{"compound": "Br5GaNa4", "space_group": "C2/m, No. 12", "method": "HSE06", "calculated smallest direct gap [eV]": 4.46, "calculated band gap with SOC [eV]": 4.24}
{"compound": "Pd4Zn2Zr3", "space_group": "C2/m, No. 12", "method": "r²SCAN", "density of states at the Fermi level [per eV per atom]": 0.64}
{"compound": "BaBi2O6", "space_group": "Fddd, No. 70", "system": "(010) surface, film 8.1 angstroms in thickness", "expt.": "bulk BaBi2O6 (P-31m): band gap 2.6 eV (powder, 295 K, diffuse reflectance)", "method": "HSEsol", "calculated bandgap energy [eV]": 2.9}
{"compound": "rock salt tantalum(III) nitride", "system": "single manganese impurity atom", "method": "r²SCAN", "remark": "it replaces Ta", "enthalpy of dissolution per solute atom at saturation [eV]": -0.77, "solute-induced volume change [Å³ per solute atom]": -2.0, "magnetic moment of the solute atom [Bohr magnetons]": 3.9}
{"compound": "CoFe5Ni3Pt", "space_group": "P4mm, No. 99", "method": "PET-OMat-S (machine-learned potential)", "average volume per atom [Å3/atom]": 12}
{"compound": "Cs2HgP2Rb2", "space_group": "R-3m, No. 166", "method": "PBEsol", "remark": "doubtful", "average high-frequency dielectric constant": 5.294, "average lattice thermal conductivity at 300 K [W/(m·K)]": 0.605, "basal-plane (⊥ c) lattice thermal conductivity at T = 300 K [W/(m·K)]": 0.617, "lattice thermal conductivity in the c direction at 300 K [W/(m·K)]": 0.582, "average lattice thermal conductivity of the isotopically pure crystal at 300 K [W/(m·K)]": 0.606, "mean long-wavelength refractive index": 2.301}
{"compound": "Ir3ScSi7", "space_group": "R-3c, No. 167", "system": "n-type carriers", "method": "r2SCAN + spin-orbit coupling", "remark": "The undoped crystal's own electrons and holes change the coefficient by 10 μV/K or more up to 10²⁰ per cm³ at 300 K, up to 10²¹ at 600 K and up to 10²¹ at 900 K, and the second set's often at heavier doping and lower temperature too. Those values hang on the overlap, and on giving electrons and holes the same relaxation time. HSE06 gives these bands no gap", "Seebeck coefficient at 900 K and a carrier concentration of 1e+18 cm⁻³ [uV/K]": -19, "Seebeck coefficient at 900 K and a carrier concentration of 1e+19 cm⁻³ [uV/K]": -21, "Seebeck coefficient at 900 K and a carrier concentration of 1e+20 cm⁻³ [uV/K]": -40, "Seebeck coefficient at 900 K and a carrier concentration of 1e+21 cm⁻³ [uV/K]": -76}
{"compound": "LaNpO6Sr2", "space_group": "P2_1/c, No. 14", "method": "r2SCAN+U", "mean net atomic charge of Sr from Bader analysis [e]": 1.61, "mean net atomic charge of La from Bader analysis [e]": 2.11, "mean net atomic charge of Np from Bader analysis [e]": 2.65, "mean net atomic charge of O from Bader analysis [e]": -1.33}